First-principles data

compound  space group  system  theory  remark  result  lab value
MnNiMg5O8  Immm  -  PBE  -  highest magnetic moment on any atom 2.56 Bohr magnetons; saturation magnetization 0.39 T; absolute value of the spin polarization at EF 7 %; energy advantage of parallel spin alignment over the best alternative arrangement 31 meV per magnetic atom  -
AlLu2  I4/mcm  -  r²SCAN+rVV10  -  ρ 8.25 g/cc; ΔE vs. competing phases 97 meV per atom; atomization energy per atom 4.54 eV per atom; electronic DOS g(EF) 0.91 per eV per atom  -
Hf2B3Cl  P-3m1  -  r²SCAN  -  ρ 9.29 g/cc; ΔE vs. competing phases 51 meV per atom; atomization energy per atom 6.67 eV per atom; electronic DOS g(EF) 0.11 per eV per atom  -
OsLuB2  Pnma  -  r²SCAN  -  calculated band gap 0.00 eV  band gap = 0 eV (B2LuRu type, a metal, no gap)
ordered Zr0.5Ti0.5O2  P21/m  (010) face, thickness t = 5.4 Å  WC  -  calculated minimum direct energy gap 3.392 eV  bulk Zr0.5Ti0.5O2 (alloy, Pbcn): band gap = 3.65 eV (diffuse reflectance at room temperature)
Al3GaSb2As2  P-4m2  -  PBEsol  doubtful  low-frequency dielectric constant 14.5  -
MoWGe2Si2  Cm  (010) plane strained biaxially by +2.4%  PET-OMAD-S (machine-learned potential)  -  V/N 14.6 Å³/atom  -
TaHfN2  P-6m2  -  LDA  -  calculated band gap 0.00 eV  -
IrOs2Nb  P4/mmm  -  r²SCAN  -  ΔEf -0.30 eV per atom  -
CaTiF6  R-3  -  r²SCAN  -  ρ 2.53 g/cc; atomization energy per atom 5.42 eV per atom  -
RbBO2  R-3c  -  r²SCAN  -  V/N 16.1 Å³/atom  volume = 16.12 Å³/atom (293 K, diffraction)
Nb9O21(PO4)  I-4  -  r²SCAN  -  ρ 4.48 g/cc; ΔE vs. competing phases -8 meV per atom; atomization energy per atom 6.64 eV per atom  -
TaW2  I4/mmm  -  MACE-MPA-0 (machine-learned potential)  -  V/N 16.7 Å³/atom  -
PdTiZr2Si4  Pm  Ga-on-Si substitution (site 2 of 4), 6.25% Ga doping  PBEsol  -  near-Fermi-level density of states (DOS, window half-width ≈ 0.4 eV) 0.570 states/eV per atom  -
calcite CaCO3  R-3c  -  HSE06  -  calculated band gap 7.10 eV  -
ScPS4  P-1  -  derived from perturbation theory for the dielectric response (r²SCAN)  -  difference between the in-plane principal refractive indices 0.175  -